Computed values

[PBEsol + SOC] CaAuIn2 in Cmcm: electrical resistivity along the a axis at 300 K = 14 uOhm cm, 300 K resistivity in the b direction = 20 uOhm cm, resistivity parallel to c at 300 K = 17 uOhm cm [measured: resistivity = 25 μΩ cm (295 K)]
[DFT (r2SCAN)] CoGaIrMn in F-43m: formation enthalpy = -0.41 eV atom⁻¹
[DFT (r2SCAN)] CoGaTa in P-6m2: Ta-site Vzz = -29.3 ×10²¹ V/m², (Vxx − Vyy)/Vzz at the Ta site = 0.00, unsigned quadrupole coupling constant (QCC) of Ta = 2246 MHz, frequency of the uppermost Ta NQR line = 481 MHz, Co-site Vzz = 6.93 ×10²¹ V/m², (Vxx − Vyy)/Vzz at the Co site = 0.08
[DFT (r2SCAN)] BFe2LaSi in I4mm: unscreened plasma frequency = 2.02 eV, root-mean-square Fermi velocity = 2.14 ×10⁵ m/s, ρ0 × λ = 29.0 ×10⁻¹⁶ Ω m², minimum plasma frequency = 1.68 eV, maximum Drude plasma frequency = 2.18 eV, resistivity–mean free path product along the best axis = 26.6 ×10⁻¹⁶ Ω m²
[hybrid DFT (HSE06)] KLiInAs2 in C2/m: computed smallest direct band-gap energy Eg,dir = 0.67 eV, computed fundamental gap including spin–orbit effects = 0.59 eV
[PBEsol+DMFT at 600 K with a fixed double counting, paramagnetic] Cr4Pd in I4/m, double counting: fixed, bands: pbesol, kelvin: 600: paramagnetic DMFT band gap = 0.0 eV, DMFT mass renormalization = 1.95, Sommerfeld coefficient γ per formula unit from DMFT = 44.1 mJ/(mol K²), largest long-time local moment (z component, paramagnetic DMFT) = 1.02 μ_B, largest equal-time local moment along one axis in DMFT = 2.40 μ_B
[DFT (r2SCAN)] Ca3In2Zn2 in Cmmm: unscreened plasma frequency = 5.35 eV, root-mean-square Fermi velocity = 7.65 ×10⁵ m/s, ρ0 × λ = 13.7 ×10⁻¹⁶ Ω m², minimum plasma frequency = 4.03 eV, maximum Drude plasma frequency = 6.13 eV, resistivity–mean free path product along the best axis = 10.2 ×10⁻¹⁶ Ω m²
[r2SCAN+rVV10] AlCl6Cs2K in Fm-3m: electron DOS mass mde = 0.46 m_0, effective density of states at the conduction band edge at 300 K = 7.8e+18 cm⁻³, energy offset of the second conduction band from the first = 1.01 eV, effective hole mass = 3.1 m_0, hole density-of-states effective mass = 10 m_0, 300 K effective density of valence-band states NV = 8.4e+20 cm⁻³
[DFT (r2SCAN)] Ba2Fe3O7 in R3m: maximum on-site magnetic moment = 3.48 μ_B, Js = 0.00 T, lowest energy among non-FM spin configurations, referenced to FM = -461 meV per magnetic atom
[r2SCAN+rVV10] MgIn2Te4 in R-3m: average volume per atom = 33.9 Å^3/atom
[DFT (r2SCAN)] Au5BrCs6 in C2/m: average volume per atom = 48.3 Å^3/atom
[r2SCAN+U+rVV10] Br8KPb2Ti in P-1: electron effective mass = 4.60 m_0
[HSE06 + SOC] BiCoZr in F-43m, negative charge carriers (e⁻): thermopower at 600 K for a doping level of 1e+18 cm⁻³ = -720 μV K⁻¹, thermopower at 600 K for a doping level of 1e+19 cm⁻³ = -522 μV K⁻¹, thermopower at 600 K for a doping level of 1e+20 cm⁻³ = -324 μV K⁻¹, thermopower at 600 K for a doping level of 1e+21 cm⁻³ = -139 μV K⁻¹
[r2SCAN+rVV10 with HSE06 band edges] hexagonal GeSb4Te7, V_Te center, 2d site at (1/3, 2/3, 0.65), at the chemical potential limit minimizing the defect formation energy (remark: further charges may be stable): formation energy (charge 0, Fermi level at VBM) = 1.33 eV
[DFT (r2SCAN)] TaNbMo4 in Cmmm: elastic constant C11 = 386 GPa, elastic constant C12 = 154 GPa, elastic constant C13 = 207 GPa, elastic constant C22 = 423 GPa, elastic constant C23 = 153 GPa, elastic constant C33 = 385 GPa
[DFT (r2SCAN)] MnRu2Zr in P4/mmm: wavelength of the reflectance dip = 670 nm, reflectivity at the dip = 51 %